Calculated properties

We ran DFT (r2SCAN) on KF in Fm-3m (+3% biaxial strain in the (001) plane) and found that its calculated band gap is 6.61 eV. Measurements on unstrained KF (rocksalt, Fm-3m) find a band gap of 10.7 eV.

When ordered Sc0.5In0.5N in No. 160 is calculated with MACE-MPA-0+D3(BJ) (machine-learned potential), the formation enthalpy is -0.88 eV atom⁻¹.

When wurtzite CuI in P63mc is calculated with DFT (PBEsol) (remark: doubtful), the αc at 300 K is 11.83 ppm/K. When CuI (F-43m) is measured, the linear thermal expansion coefficient is 19.2 10⁻⁶/K.

We ran DFT (r2SCAN) on AuSrGe in No. 187 and found that its electrical resistivity at 300 K is 31.1 μΩ cm.

When L12 scandium trialuminide (111) (d_slab = 14.1 Å) is calculated with WC, the calculated band gap is 0.00 eV.

When TlNaS in No. 11 is calculated with r2SCAN+rVV10, the shear elastic modulus is 15 GPa and the elastic modulus (E) is 37 GPa.

We ran DFT (PBEsol) on NiKP3 in No. 119 and found that its formation enthalpy is -0.18 eV atom⁻¹.

When AlBNAs in R3m is calculated with DFT (PBEsol), the V/N is 12.4 Å^3/atom.

When Bi2SrLiBr in No. 63 is calculated with r2SCAN+rVV10, from the optical spectrum, the plasma frequency of the Drude term is 5.69 eV.

When VGeSi in I4mm is calculated with PET-OMAD-S (machine-learned potential), the compression modulus is 158 GPa.

When double perovskite MoMgBa2O6 is calculated with hybrid DFT (HSE06), the calculated band gap is 3.57 eV. When it is measured, the band gap is 2.7 eV (powder, diffuse reflectance).

When Sn3Pd in No. 64 (NM calculation) is calculated with DFT (r2SCAN), the calculated density is 8.26 g cm⁻³, the cohesive energy of the solid is 3.62 eV atom⁻¹ and the N(EF) is 0.371 per eV per atom.

When AlBa2Si3 in No. 155 is calculated with DFT (r2SCAN), the V/N is 26.7 Å^3/atom.

We ran r2SCAN+rVV10 on barium diiodide in No. 225 (remark: without LO-TO splitting) and found that its ω_max(Γ) is 82 1/cm.

We ran PBEsol+DMFT at 600 K, paramagnetic on MnPbO2 in No. 62 (double counting: following, kelvin: 600) and found that its paramagnetic DFT+DMFT gap is 2.5 eV, its maximum persistent local magnetic moment along one axis in the paramagnetic state (DMFT) is 4.8 Bohr magnetons and its max. local √⟨m_z²⟩ (DMFT) is 4.82 Bohr magnetons.

We ran DFT (r2SCAN) on VThB4 in No. 65 and found that its largest local moment is 0.99 Bohr magnetons, its magnetisation μ0M is 0.00 T, its spin polarization ratio at the Fermi energy (absolute value) is 0.0 % and its energy of the lowest non-ferromagnetic order relative to the ferromagnetic state is -58 meV per magnetic atom.